Calculated properties

α-VIr (Cmmm)
functional: r²SCAN
colour parameter L*: 82
CIE 1976 a* coordinate: 1
CIELAB b*: -1
C* (CIELAB color): 1

Sr6MnIn(BO3)6 (P-1, no. 2), at 600 K
functional: r2SCAN+U
κL along a: 1.5 W m-1 K-1
b-axis lattice thermal conductivity: 1.4 W m-1 K-1
lattice thermal conductivity along the c axis: 1.3 W m-1 K-1

Ru2HfSi (Fm-3m), (111) surface, ending in half a plane of Ru over Hf, from the bulk band edges
functional: HSE
surface electron affinity (EA): 2.5 eV

CdAl4Sb4S (R3m, no. 160)
functional: HSE06 + SOC
Seebeck tensor component Saa at 900 K without doping: -47 μV K⁻¹
thermopower S (undoped, c direction, 600 K): -1065 μV K⁻¹
thermopower S (undoped, c direction, 900 K): -729 μV K⁻¹

ZrVS3Se (Pm, no. 6), -1.5% uniaxial strain along [010]
functional: HISS
remark: doubtful: the run may have ended in a false, metastable or unconverged electronic or spin state
net spin moment: 0.2 μB/atom

barium gold selenide (BaAuSe3) (P21/m, no. 11)
functional: r2SCAN + SOC
remark: The undoped crystal's own electrons and holes change the coefficient by 10 μV/K or more up to 10²¹ per cm³ at 300 K, up to 10²¹ at 600 K and up to 10²¹ at 900 K, and the second set's often at heavier doping and lower temperature too. Those values, of which some even have their sign reversed, hang on the overlap, and on giving electrons and holes the same relaxation time. r2SCAN can close a real gap. HSE06 gives these bands no gap
intrinsic conductivity per unit relaxation time (σ/τ) at T = 300 K: 190 ×10¹⁸ per Ω m s
intrinsic conductivity per unit relaxation time (σ/τ) at T = 600 K: 190 ×10¹⁸ per Ω m s
intrinsic conductivity per unit relaxation time (σ/τ) at T = 900 K: 190 ×10¹⁸ per Ω m s

BeCd3SeTe3 (P3m1, no. 156)
functional: r²SCAN
enthalpy of formation: -0.5 eV/atom

4H-BaMnO3 (P63/mmc)
functional: r2SCAN with spin-orbit coupling in second variation
r2SCAN orbital moment on the atom with the largest magnetic moment: -0.014 μ_B

γ′-vanadium(V) oxide
functional: HSE
calculated minimum direct band gap: 3.33 eV
calculated band gap including spin-orbit coupling: 3.05 eV
observed: V2O5 (Pmmn): smallest direct gap = 2.3 eV (powder, diffuse reflectance), band gap = 2.3 eV

Ca3V2O3S4 (P63, no. 173)
functional: r²SCAN
in-plane (ab) electron effective mass: 5.4 mₑ
electron m* (∥ c): 2.9 mₑ

cesium cerium thorium telluride (Cs3Ce3ThTe8) (R-3m, no. 166)
functional: r2SCAN+rVV10 shifted to the HSE06 gap
n⊥c (λ = 589 nm): 2.54
refractive index along the c axis at 589 nm: 2.30

Zr-Ni-Al-Bi compound Zr2Ni2AlBi (I-42d, no. 122)
functional: r²SCAN
mean Zr Bader volume: 15.4 Å^3
mean Ni Bader volume: 21.2 Å^3
mean Al Bader volume: 12.0 Å^3
mean Bi Bader volume: 27.7 Å^3

scandium gallium antimonide (Sc5GaSb2) (I4/mcm, no. 140)
functional: r²SCAN
calculated bandgap: 0.0 eV

lanthanum iridium silver carbide (La2IrAgC) (P4/mmm, no. 123)
functional: r²SCAN
unscreened free-electron (Drude) plasma energy: 4.00 eV
lowest principal unscreened plasma frequency: 3.72 eV
energy of the lowest-lying plasmon: 8.15 eV
plasmonic quality factor −ε1/ε2 at 633 nm: 0.37
solar absorptivity of the opaque material: 48 %
visible light transmittance of a 10 nm film: 34 %

In5PAs4 (R3m, no. 160)
functional: r²SCAN
remark: doubtful: the gap is so narrow that the bands may be inverted
mh* (harmonic average over directions): 0.049 mₑ

barium pyroarsenate (Ba2As2O7) (P-1, no. 2)
functional: r²SCAN
average Ba Bader charge: 1.68 e
average As Bader charge: 2.77 e
average O Bader charge: -1.27 e